First-principles data

When RhPtCuAl (Pmmm) is calculated with HSE06, the lowest optical phonon frequency at Γ (imaginary shown as negative) is 89.52 1/cm.
We ran r2SCAN on Sc2AuGa (P4/mmm) and found that its intraband plasma frequency is 4.49 eV, its r.m.s. Fermi speed is 4.89 ×10⁵ m/s, its product of resistivity and mean free path is 12.5 ×10⁻¹⁶ Ω m², its ω_p,min is 4.35 eV, its largest principal plasma frequency is 4.75 eV and its ρ × λ (best axis) is 11.2 ×10⁻¹⁶ Ω m².
We ran r2SCAN+rVV10 on C4H6CuN6Na2O4 (P2/c) and found that its shear modulus is 13.6 GPa, its elastic modulus is 34.4 GPa, its Poisson's ratio is 0.26, its density ρ is 2.12 g/cm^3, its bulk modulus B is 23.3 GPa and its A^U is 0.67.
We ran r2SCAN+rVV10 on Ba6TeSe2S3 (C2/m) (T = 600 K) and found that its phonon thermal conductivity (κ_ph) is 1.7 W/(m·K), its isotopically pure lattice thermal conductivity is 1.7 W/(m·K), its κ_L at 100 nm grain size is 1.3 W/(m·K), its lattice component of thermal diffusivity is 1.5 mm²/s, its isochoric volumetric heat capacity is 1.16 MJ/(m³ K) and its heat-capacity-weighted phonon–phonon linewidth in per cent of frequency is 4.7.
When hafnon (HfSiO4) is calculated with r2SCAN, the lowest optical phonon frequency at Γ (imaginary shown as negative) is 144.4 1/cm, the orientation-averaged phonon thermal conductivity at 300 K is 20.16 W/(m·K), the κ_L perpendicular to c at 300 K is 19.32 W/(m·K), the lattice thermal conductivity parallel to c (300 K) is 21.86 W/(m·K) and the directionally averaged lattice thermal conductivity at 300 K without isotope scattering is 20.30 W/(m·K). When it is measured, the thermal conductivity is 13.3 W/(m K) (polycrystal, 97.6% dense, 303 K, laser flash and hot disk).
When Th(SO4)(TeO3) (P21/c) is calculated with r2SCAN+rVV10 and r2SCAN, the electron Fröhlich parameter α_e is 7.83 and the mean LO phonon frequency ω_LO is 52 meV.
We ran r2SCAN+rVV10 on C18H16N4O (C2/c) and found that its n(N 2p) per atom summed over filled states is 3.4 and its centre of gravity of the occupied N 2p states with respect to the top of the valence band is -4.88 eV.
We ran MACE-MPA-0 (machine-learned potential) on Zr2NbPd (P4/mmm) (remark: without LO-TO splitting) and found that its ω_max(Γ) is 178 1/cm.
We ran r2SCAN on CuNi4S8 (F-43m) and found that its principal component of the electric field gradient at the copper site is 0.00 ×10²¹ V/m², its principal component of the electric field gradient at the nickel site is -1.20 ×10²¹ V/m², its electric field gradient asymmetry η at the nickel nucleus is 0.00, its Ni quadrupolar coupling magnitude is 4.71 MHz and its highest Ni NQR frequency is 2.36 MHz.
We ran r2SCAN+rVV10 on As2Po2Te (R-3m) and found that its density ρ is 7.85 g/cm^3, its signed distance to the hull of all other phases (positive above) is 59 meV per atom, its atomization energy per atom is 2.66 eV per atom and its D(E_F) is 0.01 per eV per atom.
We ran r2SCAN on Ti4Ge3Si (P21/m) and found that its D(E_F) is 0.22 per eV per atom.
We ran r2SCAN on BiScO3 (C2/c) and found that its maximum Pockels coefficient r_max is 0.00 pm/V, its maximum electro-optic figure of merit n³r is 0.00 pm/V and its highest n³r normalized by the relative permittivity in the field direction is 0.00 pm/V.
When PtTeSe (P21/m) is calculated with r2SCAN+rVV10, the computed bandgap is 0.0 eV.
When an O self-interstitial in Lu2Sn2O7 (Fd-3m) (at the allowed chemical potentials that minimize its formation energy) is calculated with r2SCAN with HSE06 band edges (remark: further charges may be stable), the E_form (E_F at midgap) is 1.97 eV.
We ran RPA@r2SCAN on TiZrBi (P4/nmm) (remark: doubtful: it includes the strain energy of another functional's geometry) and found that its formation enthalpy is -0.2 eV per atom.
When ordered ZnSe0.2S0.8 (I-4m2) is calculated with r2SCAN (remark: signs depend on the cell's orientation), the nonlinear optical coefficient d31 is -11.8 pm/V.
When the complex formed by Al replacing Si and Ti replacing Si in β-Si3N4 (P63/m) is calculated with HSE06 (remark: shallow levels aren't counted), the highest stable q is 0 e and the lowest stable q is -2 e.
We ran r2SCAN on Ag2Ga6Al (R3) and found that its first-neighbor distance r(Ag–Al) is 2.61 Å and its first-neighbor distance r(Ag–Ga) is 2.67 Å.
When Ag4PdF7 (P1) is calculated with r2SCAN, the bulk modulus K is 65 GPa.
We ran r2SCAN on Li2As7Te12 (C2/m) and found that its density ρ is 5.90 g/cm^3, its atomization energy per atom is 2.52 eV per atom and its D(E_F) is 0.31 per eV per atom.
When a neutral Cs vacancy defect in CsMg4As3 (P4/mmm) (32-atom host supercell, chemical potentials taken from the elemental phases) is calculated with r2SCAN, the formation energy is 3.4 eV.
We ran r2SCAN+U on FeTiO3 (Cc) and found that its shear modulus is 72 GPa and its elastic modulus is 190 GPa.
When YFe2Al2C (P4/mmm) is calculated with r2SCAN, the 400–700 nm absorption cross section per volume of a sphere in water in the small-particle limit is 18 μm²/μm³ and the 700–1350 nm absorption cross section per volume of a sphere in water in the small-particle limit is 6.6 μm²/μm³.
When In3GaSb4 (R3m) is calculated with LAK (remark: doubtful: it includes the strain energy of another functional's geometry), the formation enthalpy is -0.3 eV per atom.